How well do first-principles methods describe NaO4Re (I41/a)?

Heat capacity at 300 K: calculated: PBEsol 121 J/(K mol NaO4Re) | lab: 133.89 J/(mol K) (heat capacity, 298 K)
Entropy at 300 K: calculated: PBEsol 154.4 J/(K mol NaO4Re) | lab: 151.5 J/(mol K) (standard entropy, 298.15 K, literature value quoted from the National Bureau of Standards tables)
Lattice constant a: calculated: r2SCAN 5.335 Å; PBEsol 5.382 Å; PBE 5.504 Å | lab: 5.362 Å (scheelite); 5.373 Å (tetragonal); 5.37 Å (H0_4 type)
Formation energy: calculated: the RPA on formation and cohesion (on r2SCAN's orbitals) -1.88 eV/atom; HSE06 -1.792 eV/atom; SevenNet-0 (machine-learned potential) -1.845 eV/atom; SevenNet-l3i5 (machine-learned potential) -1.808 eV/atom; MACE-MPA-0 (machine-learned potential) -1.985 eV/atom; PBE -1.863 eV/atom; r2SCANh -1.942 eV/atom; HSEsol -1.803 eV/atom; PBEsol -1.785 eV/atom; r2SCAN -1.983 eV/atom; r2SCAN+rVV10 -1.997 eV/atom; AM05 -1.838 eV/atom; optB86b-vdW -1.954 eV/atom | lab: -249.4 kcal/mol, or -1.803 eV/atom (formation enthalpy, 298 K)
Density: calculated: r2SCAN 5.49 g/cm³; r2SCAN+rVV10 5.68 g/cm³; PBE 5.043 g/cm³; PBEsol 5.424 g/cm³; HSEsol 5.53 g/cm³; optB86b-vdW 5.44 g/cm³; HSE06 5.22 g/cm³; r2SCANh 5.5 g/cm³ | lab: 5.24 g/cm³; 5.39 g/cm³
Lattice constant c: calculated: PBE 11.81 Å; r2SCAN 11.58 Å; PBEsol 11.55 Å | lab: 11.718 Å (scheelite); 11.763 Å (tetragonal); 11.72 Å (scheelite type); 11.741 Å (295 K, neutron powder diffraction)